Simulation summary

cerium thorium silicide Ce2ThSi6 (space group No. 191) | DFT (r2SCAN) | absolute local spin moment on Ce including SOC: 0.68 μ_B
SrTiO3 (space group P21/m) | DFT (r2SCAN) (remark: without LO-TO splitting) | highest optical phonon frequency at Γ: 842 cm-1; vs experiment: SrTiO3 (cubic perovskite, Pm-3m): highest zone-centre phonon = 544 cm⁻¹ (single crystal, 300 K, infrared ellipsometry)
Cd2Si2As3P (space group No. 5) | DFT (r2SCAN) | shear modulus G: 36.5 GPa | modulus of elasticity: 93.5 GPa | Poisson's ratio: 0.28 | D_calc: 4.80 g/cm³ | bulk modulus under hydrostatic loading: 71.7 GPa | universal elastic anisotropy index: 0.73
Mg2SnSiAs4 (space group I-4), +1% biaxial strain in the (100) plane | hybrid DFT (HSE06) | energy at which optical absorption first reaches 10 per micrometre: 2.594 eV | 589 nm reflectivity: 30.31 % | index of refraction at 589 nm: 3.442 | Im(ñ) at 589 nm: 0.162 | index of refraction at 193 nm: 1.784 | Im(ñ) at 193 nm: 2.369
PtSiO4 (space group No. 147) | DFT (r2SCAN) | D_calc: 5.72 g/cm³ | decomposition energy (negative if stable): 50 meV atom⁻¹ | cohesion energy: 5.39 eV/atom
LuSc3In4 intermetallic (space group No. 139) | DFT (r2SCAN) | density of states within about 0.2 eV of the Fermi energy: 0.786 states/eV per atom
amorphous Si52Al37B11 oxynitride with 52% N | r2SCAN with HSE06's shift (remark: a learned potential made the glass) | calculated Tauc gap: 4.806 eV | index of refraction at 633 nm: 1.845
manganese rhodium titanium selenide MnRhTiSe4 (space group No. 8) | DFT (r2SCAN) | minimum Ti–Se interatomic distance: 2.42 Å | minimum Rh–Se interatomic distance: 2.50 Å | minimum Mn–Se interatomic distance: 2.60 Å
YCoAl2 (space group Cmcm) | DFT (r2SCAN) (remark: without LO-TO splitting) | highest optical phonon frequency at Γ: 355 cm-1
Sc2AsS (space group No. 123) | r2SCAN, from the Fermi surface | direction-averaged plasma frequency: 4.73 eV
Ga2In3P3Sb2 (space group No. 160), uniaxial strain ∥ [1-100]: +1% | hybrid DFT (HSE06) | total energy per atom referenced to zero strain: 0.343 meV atom⁻¹ | stress along the uniaxial loading direction (positive for tension): 0.710 GPa
Ta2Ti5 intermetallic (space group No. 139) | DFT (PBEsol) | B0: 132 GPa
interface of KTaO3 with BaxPb1−xTiO3 (x = 0.5) grown on Ba0.5Pb0.5TiO3(001) | a dielectric-dependent hybrid+SOC | valence band discontinuity ΔEv (positive if higher in the first layer): -1.057 eV | calculated Eg(first layer): 3.795 eV | calculated Eg(second layer): 2.553 eV
In0.3125Ga0.6875As0.375P0.625/Al0.4375Ga0.5625As on In0.125Al0.875As(001) | HSE06+SOC | conduction band discontinuity ΔEc (positive if higher in the second layer): 0.286 eV | valence band discontinuity ΔEv (positive if higher in the first layer): 0.0149 eV | calculated Eg(first layer): 1.46 eV | calculated Eg(second layer): 1.76 eV
iron silicide Fe11Si (space group No. 65), (010) slab, 11.8 Å thick layer | DFT (PBEsol) | surface formation energy: 3.1 J m-2
YLaO2Te (space group No. 107), negative charge carriers (e⁻) | HSE06+SOC | (PF/τ)_max (300 K): 12 ×10¹⁰ W/(m K² s) | (PF/τ)_max (600 K): 24 ×10¹⁰ W/(m K² s) | (PF/τ)_max (900 K): 35 ×10¹⁰ W/(m K² s)
magnesium tantalum nitride Mg2TaN3 (space group No. 70) | r2SCANh | calculated bandgap energy: 2.2 eV
strontium metaborate (SrB2O4) (space group No. 14), negative charge carriers (e⁻) | r2SCAN+SOC | (PF/τ)_max (300 K): 11 ×10¹⁰ W/(m K² s) | (PF/τ)_max (600 K): 28 ×10¹⁰ W/(m K² s) | (PF/τ)_max (900 K): 43 ×10¹⁰ W/(m K² s)
copper scandium telluride CuScTe2 (space group No. 12), negative charge carriers (e⁻) | r2SCAN+SOC (remark: The undoped crystal's own electrons and holes change the coefficient by 10 μV/K or more up to 10¹⁹ per cm³ at 300 K, up to 10²⁰ at 600 K and up to 10²⁰ at 900 K, and the second set's often at heavier doping and lower temperature too. Those values, of which some even have their sign reversed, hang on the gap, and on giving electrons and holes the same relaxation time. r2SCAN usually makes a gap too narrow. HSE06 gives these bands a gap of 0.48 eV) | 900 K Seebeck coefficient when doped to 1e+18 carriers per cubic centimeter: 48 μV K⁻¹ | 900 K Seebeck coefficient when doped to 1e+19 carriers per cubic centimeter: 30 μV K⁻¹ | 900 K Seebeck coefficient when doped to 1e+20 carriers per cubic centimeter: -133 μV K⁻¹ | 900 K Seebeck coefficient when doped to 1e+21 carriers per cubic centimeter: -154 μV K⁻¹
Pb4SSe2Te (space group No. 160), (11-20) in-plane biaxial strain of +3% | DFT (r2SCAN) | total energy per atom referenced to zero strain: 10.50 meV atom⁻¹ | average in-plane stress (σxx + σyy)/2 (tensile > 0): 1.680 GPa
TcK2Br4Cl2 (space group No. 12) | r2SCAN+rVV10 | conduction-band effective mass along the bc-plane normal: 2.2 m₀ | electron effective mass along [001]: 3.5 m₀ | effective electron mass in the b direction: 3.6 m₀
SnIrTeSe6 (space group P-31c) | r2SCAN+rVV10 | formation energy from the elements: -0.3 eV/atom
CaPd2Bi3 intermetallic (space group No. 26) | r2SCAN+rVV10 | σ_abs/V for a small spherical nanoparticle in water at λ = 400–700 nm: 17 μm²/μm³ | σ_abs/V for a small spherical nanoparticle in water at λ = 700–1350 nm: 4.6 μm²/μm³
lanthanum titanium nitride LaTiN2 (space group No. 129) | DFT (r2SCAN) | minimum Ti–N interatomic distance: 1.90 Å | minimum La–N interatomic distance: 2.52 Å
ScSI (space group No. 59) | r2SCAN+D4 | formation energy from the elements: -1.9 eV/atom
W2BeB (space group Amm2) | DFT (r2SCAN) | B0: 313 GPa
SrCaSn intermetallic (space group No. 62) | HSE06+SOC | intrinsic carrier conc. (T = 300 K): 4.2e+13 per cm³ | intrinsic carrier conc. (T = 600 K): 7.2e+16 per cm³ | intrinsic carrier conc. (T = 900 K): 1.4e+18 per cm³
RbNaAu2Se2 (space group Amm2) | r2SCAN+rVV10 | atomic volume: 29 Å³/atom
BeLa3SbS7 (space group No. 173) | DFT (r2SCAN) | shear modulus G: 25.8 GPa | modulus of elasticity: 65.4 GPa | Poisson's ratio: 0.27 | D_calc: 4.45 g/cm³ | bulk modulus under hydrostatic loading: 46.1 GPa | universal elastic anisotropy index: 0.73
SrRhPdBi2 intermetallic (space group No. 11) | r2SCAN+rVV10 | imaginary dielectric function ε2 (interband only) at 0.5 eV: 57 | imaginary dielectric function ε2 (interband only) at 0.75 eV: 39 | imaginary dielectric function ε2 (interband only) at 1 eV: 32 | imaginary dielectric function ε2 (interband only) at 1.25 eV: 24 | imaginary dielectric function ε2 (interband only) at 1.5 eV: 16 | imaginary dielectric function ε2 (interband only) at 2 eV: 7.7
Sc2LaCu intermetallic (space group No. 99) | DFT (r2SCAN) | resistivity–mean free path product in the basal plane: 14.45 10⁻¹⁶ Ω m² | ρλ along the c-axis: 64.17 10⁻¹⁶ Ω m²
BaNiO3 (space group P63mc), +2% biaxial strain in the (10-10) plane, other dimensions held | hybrid DFT (HSE06) | calculated bandgap energy: 3.1 eV